Calculated properties

We ran HSE06 on CsRbZrF6 (P-31c) and found that its calculated smallest direct gap is 8.79 eV and its bandgap calculated with spin–orbit coupling (SOC) is 8.78 eV.

We ran r2SCAN on HfTi2Pd4Sb4 (I-42m) and found that its elastic shear modulus is 41.7 GPa, its E is 112 GPa, its Poisson's ratio σ is 0.34, its theoretical density is 8.27 g/cm³, its K is 116 GPa and its universal anisotropy is 0.42.

We ran r2SCAN on Ca2Pd6Te (C2/m) and found that its bare conduction-electron plasma energy Ep is 3.35 eV, its minimum Drude plasma frequency over polarization directions is 2.89 eV, its lowest plasmon excitation energy is 10.19 eV, its plasmonic FOM (−Re ε/Im ε) at 633 nm is 0.11, its solar absorptance at zero transmittance is 43 % and its VLT (10 nm film) is 33 %.

We ran r²SCAN+rVV10 on Cd substituting for Li in LiIO3 (P3) (1 in 6) and found that its total spin moment per cell is 0.924 Bohr magnetons and its maximum atom-resolved spin moment is 0.057 Bohr magnetons.

We ran r²SCAN+rVV10 on melt-quenched amorphous SiBON (31.8 at.% Si, 4.8 at.% B, 48.9 at.% O and 14.6 at.% N) (remark: a learned potential made the glass) and found that its harmonic specific heat at 100 K is 0.241 kJ/(kg K), its harmonic specific heat at 150 K is 0.392 kJ/(kg K), its harmonic specific heat at 200 K is 0.524 kJ/(kg K), its harmonic specific heat at 250 K is 0.638 kJ/(kg K), its harmonic specific heat at 300 K is 0.736 kJ/(kg K) and its harmonic specific heat at 400 K is 0.887 kJ/(kg K).

We ran LDA on HfB (Cmcm) and found that its average DOS within approximately ±0.2 eV of the Fermi level is 0.601 states/eV per atom and its average vF is 3.910 10⁵ m/s.

We ran r2SCAN on IrGdSr2O6 (C2/m) and found that its Js is 0.42 T and its spin polarization ratio at the Fermi level is 100 %.

When AlFr3F6 (Fm-3m) is calculated with r2SCAN, the distance to the convex hull is 0.0 meV/atom, the theoretical density is 6.40 g/cm³ and the SOC-corrected formation energy is -3.352 eV per atom.

When V5Tl3O14 (P31m) is calculated with r2SCAN, the maximum Pockels coefficient r_max is 11.6 pm/V, the largest product of the cubed refractive index and the Pockels coefficient is 121 pm/V and the largest electro-optic n³r normalised to the permittivity along the field is 5.88 pm/V.

When Mn2CuGeS4 (I-42m) is calculated with r2SCAN, the volume per atom is 21 Å^3/atom.

When crystalline PdRu deposited on amorphous HfO2 is calculated with r²SCAN with HSE06 band edges (remark: a learned potential made the glass; doubtful), the hole Schottky barrier is 3.095 eV.

When GeH3BCl5PPb (P21/m) (at 1 GPa) is calculated with r²SCAN+rVV10, the electron effective mass is 1.05 m_0.

We ran r2SCAN on CeCm2O6 (P-3m1) and found that its Cm–O nearest-neighbor distance is 2.34 Å and its shortest Ce–O distance is 2.35 Å.

When AlAg2SrS4 (I222) is calculated with r2SCAN, the reflectance at 450 nm is 15 %, the reflectance at 550 nm is 15 %, the reflectance at 633 nm is 15 % and the reflectance at 650 nm is 16 %.

We ran r2SCAN on the Mössbauer hyperfine parameters of 189Os in OsAc2O6 (P21/c) and found that its osmium isomer shift δIS (rel. to Ir-189 source) is -1.02 mm/s.

When GaN (P63mc) is measured, the formation enthalpy is -100 kJ/mol. When GaN (R3m) is calculated with r2SCAN, the enthalpy of formation is -0.7 eV per atom.